Calculated properties

Crystal, Space group, System, Functional, Result, observed
Y3PdIn3Si2, "P-62m, no. 189", -, r²SCAN, energy above the ground-state hull 55 meV/atom; atomisation energy per atom 4.41 eV per atom; density of states at the Fermi energy 0.42 per eV per atom; bare electronic specific heat coefficient γ 8.91 mJ/(mol K²); crystal density 6.58 g/cm^3, -
Na4WSe4S, "P21/c, no. 14", -, "PET-MAD, harmonic, at constant volume, on a structure that the potential relaxed and DFT didn't", harmonic heat capacity at 298 K by a learned potential 237 J/(mol K), -
CaZn5, "P6/mmm, no. 191", -, r²SCAN, S_vib(50 K) 25.8 J/(mol K); S_vib(100 K) 82.8 J/(mol K); S_vib(200 K) 168.6 J/(mol K); S_vib(298 K) 225.0 J/(mol K); S_vib(600 K) 327.0 J/(mol K); S_vib(1000 K) 403.2 J/(mol K), -
V2Ru3Ir3, P-6m2, -, r²SCAN, energy above the ground-state hull 20 meV/atom; atomisation energy per atom 6.56 eV per atom; density of states at the Fermi energy 1.02 per eV per atom; bare electronic specific heat coefficient γ 19.36 mJ/(mol K²); crystal density 14.99 g/cm^3; DFT+SOC formation energy -0.359 eV per atom, -
CoBr2·2H2O, C2/m, -, r2SCAN+U+rVV10, Cv(50 K) 46.8 J/(mol K); Cv(100 K) 88.2 J/(mol K); Cv(200 K) 130.5 J/(mol K); Cv(298 K) 149.4 J/(mol K); Cv(600 K) 172.8 J/(mol K); Cv(1000 K) 188.1 J/(mol K), -
Sc3Au2Zn2, "Cmmm, no. 65", -, r²SCAN, energy above the ground-state hull 98 meV/atom; atomisation energy per atom 3.69 eV per atom; density of states at the Fermi energy 0.80 per eV per atom; bare electronic specific heat coefficient γ 13.23 mJ/(mol K²); crystal density 8.56 g/cm^3; DFT+SOC formation energy -0.588 eV per atom, -
Pt7Cu2, "P-31m, no. 162", -, r²SCAN, energy above the ground-state hull 25 meV/atom; atomisation energy per atom 5.39 eV per atom; density of states at the Fermi energy 0.91 per eV per atom; bare electronic specific heat coefficient γ 19.44 mJ/(mol K²); crystal density 18.9 g/cm^3; DFT+SOC formation energy -0.095 eV per atom, -
MnNiRh4Ga2, "P4/mmm, no. 123", -, r²SCAN, energy above the ground-state hull 0.0 meV/atom; atomisation energy per atom 4.97 eV per atom; density of states at the Fermi energy 0.28 per eV per atom; bare electronic specific heat coefficient γ 5.28 mJ/(mol K²); crystal density 10.35 g/cm^3, -
GaCrO3, "C2/c, no. 15", -, r2SCAN+U, Cv(50 K) 7.5 J/(mol K); Cv(100 K) 28.5 J/(mol K); Cv(200 K) 66.0 J/(mol K); Cv(298 K) 88.5 J/(mol K); Cv(600 K) 113.5 J/(mol K); Cv(1000 K) 120.5 J/(mol K), -
Ni3Sn, P63/mmc, -, PBEsol + spin-orbit coupling, λ 0.15; proportion of the total e-ph coupling strength λ carried by the three lowest-lying branches 19 %; superconducting critical temperature Tc 0.00 K; anisotropic Tc 0.00 K; electronic specific heat coefficient γ including electron-phonon enhancement 5.9 mJ/(K² mol of formula units); density of states at the Fermi level for both spins 0.54 per eV per atom, "Sommerfeld coefficient = 9 mJ/(mol K²) (from the heat capacity, on a polycrystal)"
α-PbO2-type magnesium fluoride (MgF2), -, -, r²SCAN, S_vib(50 K) 1.5 J/(mol K); S_vib(100 K) 9.6 J/(mol K); S_vib(200 K) 33.6 J/(mol K); S_vib(298 K) 55.2 J/(mol K); S_vib(600 K) 101.7 J/(mol K); S_vib(1000 K) 138.6 J/(mol K), "MgF2 (rutile, P42/mnm): standard entropy = 57.2 J/(mol K) (298 K)"
lithium magnesium germanate (Li2MgGeO4), "Pmn21, no. 31", -, harmonic phonons in HSE06 (as a correction to r2SCAN's), "HSE06 vibrational entropy S_vib at 298 K 117.6 J/(mol K); heat capacity at 298 K in the harmonic approximation (HSE06) 140.0 J/(mol K); first phononic band gap edge ratio ω_top/ω_bottom from HSE06 (1 when there is no gap) 1.14; highest Γ-point phonon frequency without LO-TO splitting (HSE06) 782 cm-1; frequency of the most unstable phonon mode in HSE06 (negative, or 0 if all modes are stable) 0 cm-1; wavenumber of the lowest-lying q = 0 optical phonon at the HSE06 level (negative for an unstable mode) 127 cm-1", -
GaAlSe3, "R3c, no. 161", -, r²SCAN, wavenumber of the lowest-lying optical phonon at the Brillouin zone centre (negative if imaginary) 81.87 cm-1; directionally averaged linear coefficient of thermal expansion (CTE) at room temperature 11.93 ppm/K; Grüneisen parameter at room temperature 1.542; molar heat capacity at constant pressure and 300 K 119.10 J/(mol K); entropy at 298.15 K 166.15 J/(mol K), -
Y3Fe7Co2, "R-3m, no. 166", -, r²SCAN, energy above the ground-state hull 54 meV/atom; atomisation energy per atom 4.57 eV per atom; density of states at the Fermi energy 0.55 per eV per atom; bare electronic specific heat coefficient γ 15.5 mJ/(mol K²); crystal density 6.88 g/cm^3, -
MgZrGe, "Pnma, no. 62", -, r²SCAN, energy above the ground-state hull 59 meV/atom; atomisation energy per atom 4.32 eV per atom; density of states at the Fermi energy 0.36 per eV per atom; bare electronic specific heat coefficient γ 2.55 mJ/(mol K²); crystal density 5.50 g/cm^3, -
Ba2Sr6RhAu, "Fm-3m, no. 225", -, r²SCAN, energy above the ground-state hull 29 meV/atom; atomisation energy per atom 2.63 eV per atom; density of states at the Fermi energy 0.57 per eV per atom; bare electronic specific heat coefficient γ 13.4 mJ/(mol K²); crystal density 3.92 g/cm^3; DFT+SOC formation energy -0.254 eV per atom, -
Sc3Ru2In3, "P-62m, no. 189", -, PBEsol+DMFT, linear specific heat coefficient γ 16.392 mJ/(mol K²), -
Li3SrMnN3, R-3, -, r²SCAN, S_vib(50 K) 5.6 J/(mol K); S_vib(100 K) 27.2 J/(mol K); S_vib(200 K) 84.0 J/(mol K); S_vib(298 K) 136.8 J/(mol K); S_vib(600 K) 254.4 J/(mol K); S_vib(1000 K) 351.2 J/(mol K), -
MnC12N4H8Se2Cl2, P-1, -, r2SCAN+rVV10, Cv(50 K) 84 J/(mol K); Cv(100 K) 157 J/(mol K); Cv(200 K) 252 J/(mol K); Cv(298 K) 331 J/(mol K); Cv(600 K) 499 J/(mol K); Cv(1000 K) 600 J/(mol K), -
RuPt2, "I4/mmm, no. 139", -, PBEsol+DMFT, linear specific heat coefficient γ 11.307 mJ/(mol K²), -
Co3GaGe3, "F222, no. 22", "double counting: fixed, bands: r2scan, kelvin: 600", r2SCAN+DMFT at 600 K with a fixed double counting, "smaller of the magnetic-ion shares of the valence and conduction band edge states in DMFT, taken as 0 when no gap exists or a wide band sets it 0.00 %; electronic heat capacity coefficient by DMFT 2.1 mJ/(mol K²)", -
MgZr5Al3, "P63/mcm, no. 193", -, r²SCAN, energy above the ground-state hull 16 meV/atom; atomisation energy per atom 4.94 eV per atom; density of states at the Fermi energy 0.76 per eV per atom; bare electronic specific heat coefficient γ 16.20 mJ/(mol K²); crystal density 5.12 g/cm^3, -
ScZr2Al3, "Imma, no. 74", -, r²SCAN, energy above the ground-state hull 51 meV/atom; atomisation energy per atom 4.83 eV per atom; density of states at the Fermi energy 0.72 per eV per atom; bare electronic specific heat coefficient γ 10.20 mJ/(mol K²); crystal density 4.44 g/cm^3, -
WRh (101), "P4/mmm, no. 123", 4.5 Å thin film, PBEsol+DMFT, linear specific heat coefficient γ 5.842 mJ/(mol K²), -